DFT results

MgK2H4 (space group I4/mmm) by an optimally tuned hybrid => computed VBM–CBM gap 6.16 eV
LiGaS2 (lithium thiogallate) (space group P3121) by HSE06 => computed VBM–CBM gap 3.80 eV; vs experimental value: LiGaS2 (orthorhombic Pna21): band gap 4.15 eV (single crystal, optical absorption)